O3-NaCoO2 (space group R-3m), at 10 GPa by PET-OMAD-S (machine-learned potential) => average lattice thermal conductivity at 300 K 47.43 W/(m K), lattice thermal conductivity κ⊥ (normal to c) at 300 K 61.92 W/(m K), c-axis lattice thermal conductivity at 300 K 18.46 W/(m K), mean phonon thermal conductivity κph at 300 K, excluding phonon-isotope scattering 47.47 W/(m K) [measured: NaCoO2 (R-3m) at ambient pressure: thermal conductivity 37 W/(m K) (in the basal plane, 300 K)]
TiNb (space group Pm-3m) by PBEsol => calculated bandgap energy 0.0 eV
yttrium nickelate (YNiO3) (space group Pm-3m) by PBE+U => maximum local magnetic moment 1.24 Bohr magnetons, saturation magnetic polarisation Js 0.22 T, magnitude of the spin polarisation P at the Fermi energy 100 %, energy of the lowest non-ferromagnetic order relative to the ferromagnetic state 143 meV per magnetic atom [measured: YNiO3 (monoclinic distorted perovskite, insulating state, P21/c): ordered moment 1.4 μB (powder, for Ni)]
Li2Cd2In (space group R-3m) by r²SCAN => volume per atom 19 Å3/atom
BaGa2Te4 (space group I422) by r²SCAN+rVV10 => average sound velocity vm 1.93 km/s, fastest elastic wave speed in any crystal direction 3.46 km/s, slowest speed of sound in any crystal direction 1.47 km/s, acoustic impedance Z (polycrystal) 16.2 MRayl, Cahill's glass limit of the phonon thermal conductivity at 300 K 0.33 W/(m K)
Sr2CaMoO6 (space group Pmmn) by HSE06 => calculated Eg (direct) 3.51 eV [measured: Sr2CaMoO6 (P21/c): band gap 2.7 eV (powder, diffuse reflectance)]
SrBiMnFeO6 (space group R3) by r²SCAN+U => mass per unit volume 7.10 g/cm³, E_hull (compound itself excluded from the hull) 5 meV atom⁻¹
wurtzite aluminum arsenide by PBE => wavenumber of the lowest-lying optical phonon at the Brillouin zone centre (negative if imaginary) 70.66 1/cm, mean electronic dielectric constant ε∞ 9.499 [measured: AlAs (F-43m): electronic permittivity 8.16]
ThO2 (space group Fm-3m) by r²SCAN => volume per atom 15 Å3/atom [measured: volume 14.57 Å³/atom (diffraction)]
CsIF (space group R-3m) by r²SCAN+rVV10 => mass per unit volume 3.94 g/cm³, cohesive energy 2.97 eV/atom
Cs8Mn3F16 (space group P4/mmm) by r²SCAN+U => calculated bandgap energy 0.0 eV
Li5YO4 (space group C2/m) by r²SCANh => magnetization M 0.0 Bohr magnetons per atom
BeTe (space group F-43m) by HSE06 => calculated Eg (direct) 4.49 eV [measured: smallest direct gap 4.1 eV (298 K)]
SrCo2P2 (space group I4/mmm) by PBEsol (remark: the magnetic order is undecided) => maximum local magnetic moment 0.33 Bohr magnetons, saturation magnetic polarisation Js 0.10 T, magnitude of the spin polarisation P at the Fermi energy 33 %, energy of the lowest non-ferromagnetic order relative to the ferromagnetic state 1 meV per magnetic atom
V2Mo2O11 (space group Imm2) by HSE06 => calculated bandgap energy 2.8 eV
ordered W0.5Mo0.5Se2 (space group Pmma), ultrathin sheet, 1L nanosheet by MACE-MPA-0+D3(BJ) (machine-learned potential) => cleavage energy Ecl 0.5 J/m^2
SrTh2N2F4 (space group I4/mmm) by HSE06 => calculated Eg (direct) 4.17 eV
half-Heusler lithium zinc nitride, +3% equibiaxial strain in (111), other strain components zero by WC => calculated Eg (direct) 0.394 eV [measured: unstrained LiZnN (F-43m): band gap 1.91 eV (at an unstated temperature)]
Ca3AlSb3 (space group Cmce) by HSE06 => calculated Eg (direct) 0.94 eV, calculated fundamental gap including spin–orbit effects 0.73 eV [measured: Ca3AlSb3 (Pnma): band gap 0.65 eV]
RbTe (space group P6_3/mmc) by PBE => enthalpy of formation -0.8 eV/atom
PrFe2Si2 (space group I4/mmm), spin-unpolarized by r²SCAN => mass per unit volume 6.47 g/cm³, total density of states (TDOS) at EF 0.597 per eV per atom
K5Cu2Cl8 (space group Immm) by r²SCAN+rVV10 => calculated Eg (direct) 1.17 eV
WNbSi4 (space group P4/mmm) by PET-OMAD-S (machine-learned potential) => bulk modulus 185 GPa
CeCo4Ga (space group P-6m2) by r²SCAN => μ0H_a (r2SCAN, self-consistent) -4.7 T, κ (magnetic hardness, r2SCAN, self-consistent) 0.00, (BH)max upper limit (r2SCAN, self-consistent) 0 kJ/m³, r2SCAN saturation magnetization μ_0M_s 0.61 T
Ru2Ti3 (space group I4/mmm) by MACE-MPA-0 (machine-learned potential) => wavenumber of the lowest-lying optical phonon at the Brillouin zone centre (negative if imaginary) 120.2 1/cm
TaTiCo6 (space group P-6m2) by PBEsol => enthalpy of formation -0.3 eV/atom
β-silicon carbide, [110] axis strained uniaxially by -1% by PET-MAD-S 1.6 (machine-learned potential) => average lattice thermal conductivity at 300 K 486.6 W/(m K), mean phonon thermal conductivity κph at 300 K, excluding phonon-isotope scattering 557.0 W/(m K) [measured: unstrained SiC (β (cubic, 3C), F-43m): thermal conductivity 5 W/(cm K)]
RbLiSe (space group P4/nmm) by PET-OMAD-S (machine-learned potential) => volume per atom 26 Å3/atom
ZnTe, doped with 10^17.33 cm⁻³ Li, grown at 1000 °C with anion share 0.98 by VASP (PBEsol with hybrid band edges) => log10 hole carrier concentration (cm-3) 17.92, acceptor binding energy 0.0447 eV, log10 concentration at the solubility limit (at./cm³) 21.08, dopant supersaturation -0.929 eV
LaDyMg2 (space group P4/mmm) by r²SCAN => mass per unit volume 4.98 g/cm³, total density of states (TDOS) at EF 1.09 per eV per atom
hexagonal diamond silicon (space group P6_3/mmc), [11-20] axis strained by +2.4%, remaining dimensions unchanged by PET-OMAD-S (machine-learned potential) => energy difference ΔE with respect to the unstrained lattice 5.140 meV atom⁻¹, σ (uniaxial, tension positive) 3.400 GPa
sodium orthoborate (Na3BO3) (space group P6_3/m) by r²SCAN => enthalpy of formation -2.1 eV/atom